DFT results

At the r2SCAN level, Ti₄MnN₂ (Cmcm) shows an energy above hull of 82 meV/atom, a cohesive energy of 5.67 eV/atom, a states at Fermi level of 0.35 per eV per atom, an unenhanced Sommerfeld coefficient of 5.74 mJ/(mol K²) and a density of 5.43 g/cm³.
At the r2SCAN level, YTiRh₂ (P4/mmm) shows an energy above hull of 41 meV/atom, a cohesive energy of 5.72 eV/atom, a states at Fermi level of 0.70 per eV per atom, an unenhanced Sommerfeld coefficient of 6.60 mJ/(mol K²) and a density of 8.25 g/cm³.
At the r2SCAN level, Mg₂Rh₃Ga (P4/mmm) shows an energy above hull of 25 meV/atom, a cohesive energy of 4.39 eV/atom, a states at Fermi level of 0.35 per eV per atom, an unenhanced Sommerfeld coefficient of 4.92 mJ/(mol K²) and a density of 8.28 g/cm³.
At the r2SCAN level, YPd₄Sn₆ (I4̄2m) shows an energy above hull of 101 meV/atom, a cohesive energy of 4.09 eV/atom, a states at Fermi level of 0.48 per eV per atom, an unenhanced Sommerfeld coefficient of 12.5 mJ/(mol K²), a density of 8.21 g/cm³ and a formation energy with spin-orbit coupling of -0.442 eV/atom.
At the r2SCAN level, ScZr3Sn2 (P-4m2) shows an energy above hull of 69 meV/atom, a cohesive energy of 5.13 eV/atom, a states at Fermi level of 0.50 per eV per atom, an unenhanced Sommerfeld coefficient of 7.14 mJ/(mol K²), a density of 6.65 g/cm³ and a formation energy with spin-orbit coupling of -0.528 eV/atom.
At the r2SCAN level, Sc2In3Ga3 (Pmmm) shows an energy above hull of 39 meV/atom, a cohesive energy of 3.39 eV/atom, a states at Fermi level of 0.42 per eV per atom, an unenhanced Sommerfeld coefficient of 7.92 mJ/(mol K²) and a density of 6.72 g/cm³.
At the r2SCAN level, NbCuAl2 (P4/mmm) shows an energy above hull of 39 meV/atom, a cohesive energy of 4.77 eV/atom, a states at Fermi level of 0.25 per eV per atom, an unenhanced Sommerfeld coefficient of 2.36 mJ/(mol K²) and a density of 5.92 g/cm³.
At the r2SCAN+U level, Ba₃Bi₂MnO₉ (P3̄m1) shows an energy above hull of 41 meV/atom, a states at Fermi level of 0.07 per eV per atom, an unenhanced Sommerfeld coefficient of 2.6 mJ/(mol K²), a density of 7.67 g/cm³ and a formation energy with spin-orbit coupling of -2.130 eV/atom.
According to r2SCAN, Pd4SnGe3 (Pm) has an energy above hull of 16 meV/atom, a cohesive energy of 4.34 eV/atom, a states at Fermi level of 0.27 per eV per atom, an unenhanced Sommerfeld coefficient of 5.12 mJ/(mol K²), a density of 9.30 g/cm³ and a formation energy with spin-orbit coupling of -0.420 eV/atom.
According to r2SCAN, Fe₃Ir (P6₃/mmc) has an energy above hull of 167 meV/atom, a cohesive energy of 5.28 eV/atom, a states at Fermi level of 0.75 per eV per atom, an unenhanced Sommerfeld coefficient of 7.04 mJ/(mol K²), a density of 11.89 g/cm³ and a formation energy with spin-orbit coupling of 0.003 eV/atom.
According to r2SCAN, Ti₂RhAl (F4̄3m) has an energy above hull of 72 meV/atom, a cohesive energy of 5.26 eV/atom, a states at Fermi level of 0.75 per eV per atom, an unenhanced Sommerfeld coefficient of 7.12 mJ/(mol K²) and a density of 6.18 g/cm³.
At the r2SCAN level, LaPdSi₂ (Cmcm) shows an energy above hull of 17 meV/atom, a cohesive energy of 5.24 eV/atom, a states at Fermi level of 0.37 per eV per atom, an unenhanced Sommerfeld coefficient of 3.52 mJ/(mol K²) and a density of 6.35 g/cm³.
At the r2SCAN level, ZrCuSn (Pnma) shows an energy above hull of 0.0 meV/atom, a cohesive energy of 4.71 eV/atom, a states at Fermi level of 0.38 per eV per atom, an unenhanced Sommerfeld coefficient of 2.73 mJ/(mol K²), a density of 8.12 g/cm³ and a formation energy with spin-orbit coupling of -0.433 eV/atom.
At the r2SCAN+rVV10 level, BaSn₂Bi₂ (I4/mmm) shows an energy above hull of 95 meV/atom, a cohesive energy of 3.25 eV/atom, a states at Fermi level of 0.52 per eV per atom, an unenhanced Sommerfeld coefficient of 6.15 mJ/(mol K²), a density of 7.55 g/cm³ and a formation energy with spin-orbit coupling of -0.401 eV/atom.
At the r2SCAN level, Pd5CdAl4 (P4/mmm) shows an energy above hull of 18 meV/atom, a cohesive energy of 4.42 eV/atom, a states at Fermi level of 0.31 per eV per atom, an unenhanced Sommerfeld coefficient of 7.4 mJ/(mol K²) and a density of 8.46 g/cm³.
According to r2SCAN, NiPt (I4₁/amd) has an energy above hull of 39 meV/atom, a cohesive energy of 5.26 eV/atom, a states at Fermi level of 1.05 per eV per atom, an unenhanced Sommerfeld coefficient of 4.94 mJ/(mol K²), a density of 16.03 g/cm³ and a formation energy with spin-orbit coupling of -0.088 eV/atom. Measurements on NiPt (P4/mmm) find a formation enthalpy of -19 kJ/mol (298 K, calorimetry). Measurements on Pt0.5Ni0.5 (alloy, disordered fcc, Fm-3m) find a Sommerfeld coefficient of 12.81 mJ/(mol K²) (polycrystal, disordered, low-temperature specific heat).
According to r2SCAN, LuNi₂Be₃ (P6/mmm) has an energy above hull of 6 meV/atom, a cohesive energy of 4.55 eV/atom, a states at Fermi level of 0.45 per eV per atom, an unenhanced Sommerfeld coefficient of 6.36 mJ/(mol K²) and a density of 7.55 g/cm³.
At the r2SCAN level, InTa₄S₈ (P6₃/mmc) shows an energy above hull of 1 meV/atom, a cohesive energy of 5.61 eV/atom, a states at Fermi level of 0.39 per eV per atom, an unenhanced Sommerfeld coefficient of 11.8 mJ/(mol K²), a density of 5.90 g/cm³ and a formation energy with spin-orbit coupling of -1.156 eV/atom.
At the r2SCAN level, VSnSb (Fmmm) shows an energy above hull of 68 meV/atom, a cohesive energy of 3.61 eV/atom, a states at Fermi level of 0.34 per eV per atom, an unenhanced Sommerfeld coefficient of 2.37 mJ/(mol K²), a density of 7.77 g/cm³ and a formation energy with spin-orbit coupling of -0.112 eV/atom.
According to r2SCAN+rVV10, MnCr₄Te₈ (R3̄m) has an energy above hull of 24 meV/atom, a cohesive energy of 3.38 eV/atom, a states at Fermi level of 0.32 per eV per atom, an unenhanced Sommerfeld coefficient of 9.8 mJ/(mol K²), a density of 6.27 g/cm³ and a formation energy with spin-orbit coupling of -0.424 eV/atom.
At the r2SCAN level, Y₃RhCu₂ (P3̄m1) shows an energy above hull of 23 meV/atom, a cohesive energy of 4.71 eV/atom, a states at Fermi level of 0.68 per eV per atom, an unenhanced Sommerfeld coefficient of 9.60 mJ/(mol K²) and a density of 6.71 g/cm³.
According to r2SCAN, Sr₃Pt₂In₂ (Pbcm) has an energy above hull of 4 meV/atom, a cohesive energy of 3.89 eV/atom, a states at Fermi level of 0.40 per eV per atom, an unenhanced Sommerfeld coefficient of 6.58 mJ/(mol K²), a density of 7.52 g/cm³ and a formation energy with spin-orbit coupling of -0.792 eV/atom.
At the r2SCAN level, Nb₂Rh₅Si (Pbam) shows an energy above hull of 45 meV/atom, a cohesive energy of 6.25 eV/atom, a states at Fermi level of 0.77 per eV per atom, an unenhanced Sommerfeld coefficient of 14.56 mJ/(mol K²) and a density of 10.51 g/cm³.
At the r2SCAN level, Pd₅Au₆In (Cmmm) shows an energy above hull of 40 meV/atom, a cohesive energy of 3.82 eV/atom, a states at Fermi level of 0.39 per eV per atom, an unenhanced Sommerfeld coefficient of 10.9 mJ/(mol K²), a density of 15.28 g/cm³ and a formation energy with spin-orbit coupling of -0.206 eV/atom.
At the r2SCAN level, Ba₂Ag₃Ga₄Al (P4̄m2) shows an energy above hull of 60 meV/atom, a cohesive energy of 3.09 eV/atom, a states at Fermi level of 0.50 per eV per atom, an unenhanced Sommerfeld coefficient of 11.7 mJ/(mol K²) and a density of 6.46 g/cm³.
At the r2SCAN level, HfZrCSe (P6̄m2) shows an energy above hull of 0.0 meV/atom, a cohesive energy of 6.90 eV/atom, a states at Fermi level of 0.16 per eV per atom, an unenhanced Sommerfeld coefficient of 1.48 mJ/(mol K²), a density of 9.26 g/cm³ and a formation energy with spin-orbit coupling of -1.349 eV/atom.
According to r2SCAN, CoNiPdPt (I-4m2) has an energy above hull of 25 meV/atom, a cohesive energy of 4.86 eV/atom, a states at Fermi level of 0.74 per eV per atom, an unenhanced Sommerfeld coefficient of 7.00 mJ/(mol K²), a density of 13.16 g/cm³ and a formation energy with spin-orbit coupling of -0.064 eV/atom.
According to r2SCAN, V3RuIr6 (P21/m) has an energy above hull of 30 meV/atom, a cohesive energy of 6.79 eV/atom, a states at Fermi level of 0.55 per eV per atom, an unenhanced Sommerfeld coefficient of 12.9 mJ/(mol K²), a density of 16.97 g/cm³ and a formation energy with spin-orbit coupling of -0.489 eV/atom.
According to r2SCAN, Sr₂ScRh₄Sb₃ (P4̄m2) has an energy above hull of 48 meV/atom, a cohesive energy of 4.57 eV/atom, a states at Fermi level of 0.47 per eV per atom, an unenhanced Sommerfeld coefficient of 11.1 mJ/(mol K²), a density of 7.63 g/cm³ and a formation energy with spin-orbit coupling of -0.868 eV/atom.
At the r2SCAN level, Y₃RhSi₂ (Pnma) shows an energy above hull of 16 meV/atom, a cohesive energy of 5.44 eV/atom, a states at Fermi level of 0.48 per eV per atom, an unenhanced Sommerfeld coefficient of 6.72 mJ/(mol K²) and a density of 5.21 g/cm³.
According to r2SCAN, BaLaB₁₂ (P4/mmm) has an energy above hull of 0.0 meV/atom, a cohesive energy of 6.30 eV/atom, a states at Fermi level of 0.08 per eV per atom, an unenhanced Sommerfeld coefficient of 2.7 mJ/(mol K²) and a density of 4.53 g/cm³.
According to r2SCAN, Nb3W5 (Im-3m) has an energy above hull of 12 meV/atom, a cohesive energy of 7.44 eV/atom, a states at Fermi level of 0.44 per eV per atom, an unenhanced Sommerfeld coefficient of 8.32 mJ/(mol K²), a density of 15.04 g/cm³ and a formation energy with spin-orbit coupling of -0.037 eV/atom.